Computed values

When C15 TaV2 (Fd-3m) is calculated with DFT (PBEsol), the bulk elastic modulus is 212 GPa. Measurements on TaV2 (Fd-3m) find a bulk modulus of 200 GPa (C15, at low temperatures).
When Bi2ZnO6 (P42/mnm, no. 136) is calculated with DFT (r2SCAN), the bismuth electric field gradient (Vzz) is -12.8 ×10²¹ V/m², the asymmetry parameter η of the Bi EFG tensor is 0.79, the absolute value of the nuclear quadrupole coupling constant of bismuth is 130 MHz, the highest pure quadrupole resonance frequency of bismuth is 20.6 MHz, the zinc electric field gradient (Vzz) is 1.72 ×10²¹ V/m² and the asymmetry parameter η of the Zn EFG tensor is 0.37.
When Mn3Sn (P63/mmc, no. 194) (strained +3.6% in shear between [0001] and [1-100]) is calculated with HISS, the electronic density of states near the Fermi level (within about 0.2 eV) is 0.402 states/eV per atom, the spin polarization near EF is -38.54 % and the largest local magnetic moment (spin contribution) is 3.778 Bohr magnetons. Experiment gives unstrained Mn3Sn (P63/mmc) an ordered moment of 3 μB (for Mn, by neutron diffraction).
When Ca5Cu2Cd (I4/mcm, no. 140) is calculated with DFT (r2SCAN), the ρλ along the worst axis is 26.1 ×10⁻¹⁶ Ω m².
When a neutral Va_Sr center in SrMg2PtGe (I4mm, no. 107) (25-atom simulation cell) is calculated with r2SCAN-L, the electronic density of states near the Fermi level (within about 0.4 eV) is 0.472 states/eV per atom.
When Rb2KCu3AsP (R3m, no. 160) is calculated with vdW-DF3-opt1, the calculated Eg is 1.30 eV.
When Cu3BiTe4 (P-43m) is calculated with MACE-MPA-0 (machine-learned potential), the longitudinal wave velocity of the polycrystalline aggregate is 2.864 km s⁻¹, the speed of sound (shear waves, polycrystal) is 1.132 km s⁻¹ and the Debye temperature from elastic wave velocities is 123.6 K.
We ran DFT (r2SCAN) on Nb5W3 (P4/mmm, no. 123) and found that its absorptive part of the interband relative permittivity at 0.5 eV is 81, its absorptive part of the interband relative permittivity at 0.75 eV is 48, its absorptive part of the interband relative permittivity at 1 eV is 23, its absorptive part of the interband relative permittivity at 1.25 eV is 24, its absorptive part of the interband relative permittivity at 1.5 eV is 23 and its absorptive part of the interband relative permittivity at 2 eV is 24.
When BaHI (P4/nmm) is calculated with r2SCAN+rVV10, the mass density is 5.16 g cm⁻³, the decomposition energy (negative if stable) is -51 meV per atom and the crystal binding energy relative to isolated atoms is 3.47 eV atom⁻¹. In the lab, it shows a density of 4.8 g/cm³ (PbClF type, 298 K).
When RbCuScSe3 (P21/m, no. 11) is calculated with r2SCAN+rVV10, the unscreened Drude plasma energy is 1.95 eV, the smallest principal value of unscreened ħω_p is 0.20 eV, the lowest plasmon energy is 14.15 eV, the solar energy absorption of an opaque layer is 74 %, the visible light transmission (VLT) through a 10 nm film is 78 % and the width of the photon-energy range with hyperbolic dispersion is 0.82 eV.
When CsLiNi12Sb2O18 (P1, no. 1) is calculated with r2SCAN+U, the G-modulus is 38 GPa and the Young's modulus is 101 GPa.
We ran SevenNet-l3i5 (machine-learned potential) on CdCuSi (F-43m, no. 216) and found that its longitudinal wave velocity of the polycrystalline aggregate is 3.918 km s⁻¹, its speed of sound (shear waves, polycrystal) is 1.667 km s⁻¹ and its Debye temperature from elastic wave velocities is 213.2 K.
We ran r2SCAN with HSE06 band edges on a Nb_Zr center in Hf7ZrO16 (P1, no. 1) and found that its transition level ε(-1/0) measured from the VBM is 4.19 eV.
When FeZr4S8 (C2/m, no. 12) is calculated with DFT (r2SCAN), the iron electric field gradient (Vzz) is 5.24 ×10²¹ V/m² and the asymmetry parameter η of the Fe EFG tensor is 0.77.
When Lu16Cu15MoO48 (P-1, no. 2) is calculated with r2SCAN+U, the volume is 10.9 Å³ per atom.
We ran DFT (r2SCAN) on a neutral Va_P center in Ba2ScP2 (C2/c, no. 15) (relative to the pure elements, supercell of 30 atoms) and found that its E_form is 4.38 eV.
We ran r2SCAN+rVV10 on Tl2PdCl4 (P4/mmm, no. 123) and found that its band-gap shift per unit pressure is -228 meV/GPa, its calculated ∂Eg/∂(ln V) is 4.45 eV, its calculated hydrostatic deformation potential of the lowest direct gap (dE/d ln V) is 2.23 eV and its hydrostatic bulk modulus is 19.5 GPa.
We ran DFT (r2SCAN) on PaMnAsO (P4/nmm, no. 129) and found that its minimum protactinium–oxygen bond distance d_min is 2.36 Å and its minimum manganese–arsenic bond distance d_min is 2.54 Å.
We ran DFT (r2SCAN) on RbAu(IO3)4 (C2) (remark: without LO-TO splitting) and found that its maximum zone-center phonon frequency (no LO-TO splitting) is 822 cm⁻¹.
When Zr4O (Pm-3m, no. 221) is calculated with DFT (r2SCAN), the volume is 18.8 Å³ per atom.
We ran r2SCAN with spin–orbit coupling on CuGeSiP3 (Cm, no. 8) (remark: The undoped crystal's own electrons and holes change the coefficient by 10 μV/K or more up to 10²⁰ per cm³ at 300 K, up to 10²⁰ at 600 K and up to 10²⁰ at 900 K, and the second set's often at heavier doping and lower temperature too. Those values, of which some even have their sign reversed, hang on the overlap, and on giving electrons and holes the same relaxation time. r2SCAN can close a real gap. HSE06 gives these bands a gap of 0.37 eV) and found that its intrinsic Seebeck coefficient along the least conductive principal axis at 300 K is 48 μV K⁻¹, its intrinsic Seebeck coefficient along the least conductive principal axis at 600 K is -57 μV K⁻¹ and its intrinsic Seebeck coefficient along the least conductive principal axis at 900 K is -140 μV K⁻¹.
We ran B3LYP on monoclinic CuF2 (P21/c) and found that its a-axis lattice constant is 3.416 Å, its cell parameter along the b axis is 4.600 Å, its unit cell dimension c is 5.357 Å and its beta is 119.91 deg. Measurements on it find a = 3.302, b = 4.56, c = 5.352 Å (295 K, powder X-ray diffraction, on the paper's own axes).
When O vacancy in Bi2PdZrO6 (C2) (site 4c at 0.09 0.2 0.3, in the growth that favours it most) is calculated with r2SCAN with HSE06 band edges (remark: further charges may be stable), the formation energy for EF in the middle of the band gap is 1.45 eV.
We ran DFT (r2SCAN) on Y2Cr2C3 (C2/m, no. 12) and found that its G-modulus is 78 GPa and its Young's modulus is 200 GPa.
When Zn2PbSiAs4 (I-4) is calculated with hybrid DFT (HSE06), the calculated smallest direct band-gap energy Eg,dir is 0.68 eV.
When Mg2NbCo5B2 (P4/mbm) is calculated with DFT (r2SCAN), the Fermi-level density of states is 0.30 per eV per atom.
We ran HSE06 with spin–orbit coupling on HgIn4P4S (R3m, no. 160) and found that its ratio of a-axis electrical conductivity to relaxation time at 600 K without doping is 4.3e-05 ×10¹⁸ per Ω m s, its ratio of a-axis electrical conductivity to relaxation time at 900 K without doping is 0.0034 ×10¹⁸ per Ω m s, its undoped electrical conductivity over relaxation time along the c axis at 600 K is 4.3e-05 ×10¹⁸ per Ω m s and its undoped electrical conductivity over relaxation time along the c axis at 900 K is 0.0035 ×10¹⁸ per Ω m s.
When Nb2Cu2B (C2/c, no. 15) is calculated with DFT (r2SCAN), the formation enthalpy is -0.29 eV atom⁻¹.
We ran r2SCAN+D3(BJ) on beta-GaS (P63/mmc, no. 194) (initial space group P63/mmc) and found that its directionally averaged lattice thermal conductivity κL at 300 K is 26.95 W m-1 K-1, its κ_lat ⊥ c at 300 K is 39.51 W m-1 K-1 and its average lattice thermal conductivity of the isotopically pure crystal at 300 K is 29.09 W m-1 K-1. In the lab, GaS (P63/mmc) shows a thermal conductivity of 10 W/(m K) (single crystal, in the basal plane, 295 K, steady-state heat flow).
We ran MS-B86bl on Li2MoF6 (P312) and found that its volume is 12.2 Å³ per atom. Measurements on Li2MoF6 (P42/mnm) find a volume of 11.21 Å³/atom (diffraction).
We ran DFT (r2SCAN) on BaRhAl2 (R-3m, no. 166) and found that its e-ph resistivity at 300 K (I ∥ ab) is 21.06 uOhm cm, its phonon-limited resistivity along the c axis at 300 K is 201.5 uOhm cm, its electron-phonon interaction constant lambda is 0.660 and its electron mean free path λ (300 K) is 4.701 nm.
When C14H12N4O3 (P-1, no. 2) is calculated with r2SCAN+rVV10, the volume is 9.1 Å³ per atom.